First-principles data

Sr5Ge2N6 (C2/c) was studied in r2SCAN meta-GGA, where its C_v(50 K) equals 66 J/(mol K), its C_v(100 K) equals 143 J/(mol K), its C_v(200 K) equals 228 J/(mol K), its C_v(298 K) equals 268 J/(mol K), its C_v(600 K) equals 307 J/(mol K) and its C_v(1000 K) equals 317 J/(mol K).
Ba3AgTl2 (Cmmm, orthorhombic) was studied in r2SCAN meta-GGA, where its energy above the convex hull equals 13 meV per atom, its cohesive energy of the solid equals 2.62 eV/atom, its DOS at the Fermi level equals 0.50 per eV per atom, its unrenormalized Sommerfeld coefficient γ_0 equals 7.08 mJ/(mol K²), its theoretical density equals 6.97 g/cm3 and its formation energy per atom including spin-orbit coupling equals -0.463 eV/atom.
Within r2SCAN meta-GGA, Hf4GaBi (I422, tetragonal) is found to have an energy above the convex hull of 68 meV per atom, a cohesive energy of the solid of 5.39 eV/atom, a DOS at the Fermi level of 0.33 per eV per atom, an unrenormalized Sommerfeld coefficient γ_0 of 4.62 mJ/(mol K²), a theoretical density of 12.89 g/cm3 and a formation energy per atom including spin-orbit coupling of -0.285 eV/atom.
Sc3Pt8Ga19 (P63/mmc) (element: Sc) was studied in a learned potential, harmonic, on a structure that the potential relaxed and DFT didn't, where its upper-to-lower edge frequency ratio of the lowest phonon band gap (machine-learning potential, 1 if no gap) equals 1.04, its ZPE (MLIP) equals 27.8 meV per atom, its vibrational entropy at 298 K from a machine-learning potential equals 1083 J/(mol K), its Sc phonon band center (MLIP) equals 160 cm^-1 and its MLIP-predicted per-axis RMS thermal displacement of Sc atoms at 298 K equals 0.099 Å.
Within PET-MAD, harmonic, on a structure that the potential relaxed and DFT didn't, Ir3Cu5 (P4/nmm) is found to have an upper-to-lower edge frequency ratio of the lowest phonon band gap (machine-learning potential, 1 if no gap) of 1, a ZPE (MLIP) of 28.2 meV per atom and a vibrational entropy at 298 K from a machine-learning potential of 278.4 J/(mol K).
platinum silicide (PtSi) (P4/nmm, tetragonal) was studied in r2SCAN meta-GGA, where its energy above the convex hull equals 71 meV per atom, its cohesive energy of the solid equals 5.79 eV/atom, its DOS at the Fermi level equals 0.12 per eV per atom, its unrenormalized Sommerfeld coefficient γ_0 equals 0.54 mJ/(mol K²), its theoretical density equals 12.76 g/cm3 and its formation energy per atom including spin-orbit coupling equals -0.590 eV/atom. Measurements on PtSi (MnP type, Pnma) find a density of 12.4 g/cm³. Measurements on PtSi (Pnma) find a formation enthalpy of -120 kJ/mol, or -0.62 eV/atom (298.15 K).
o-silicon diphosphide (SiP2) (Pbam, orthorhombic) was studied in r²SCAN+rVV10, where its C_v(50 K) equals 8.7 J/(mol K), its C_v(100 K) equals 24.6 J/(mol K), its C_v(200 K) equals 48.9 J/(mol K), its C_v(298 K) equals 60.6 J/(mol K), its C_v(600 K) equals 70.8 J/(mol K) and its C_v(1000 K) equals 73.2 J/(mol K).
L12 titanium trialuminide (TiAl3) was studied in PBEsol+DMFT, where its electronic specific heat coefficient equals 6.080 mJ/(mol K²).
Within r2SCAN meta-GGA, Ba(OCN)I (Pnma, orthorhombic) is found to have a C_v(50 K) of 44.5 J/(mol K), a C_v(100 K) of 71.5 J/(mol K), a C_v(200 K) of 89.0 J/(mol K), a C_v(298 K) of 97.5 J/(mol K), a C_v(600 K) of 109.5 J/(mol K) and a C_v(1000 K) of 117.0 J/(mol K).
Within r2SCAN meta-GGA, SrPtIn6 (P4/mmm) is found to have an energy above the convex hull of 5 meV per atom, a cohesive energy of the solid of 3.21 eV/atom, a DOS at the Fermi level of 0.31 per eV per atom, an unrenormalized Sommerfeld coefficient γ_0 of 5.84 mJ/(mol K²), a theoretical density of 7.79 g/cm3 and a formation energy per atom including spin-orbit coupling of -0.475 eV/atom.
Within PBEsol+DMFT, Ru4CoNi3 (Imm2, orthorhombic) (under 20 GPa pressure) is found to have an electronic specific heat coefficient of 32.912 mJ/(mol K²).
Within r2SCAN meta-GGA, Sc6CrGa2 (P-62m, hexagonal) is found to have an energy above the convex hull of 53 meV per atom, a cohesive energy of the solid of 4.01 eV/atom, a DOS at the Fermi level of 0.62 per eV per atom, an unrenormalized Sommerfeld coefficient γ_0 of 13.14 mJ/(mol K²) and a theoretical density of 4.00 g/cm3.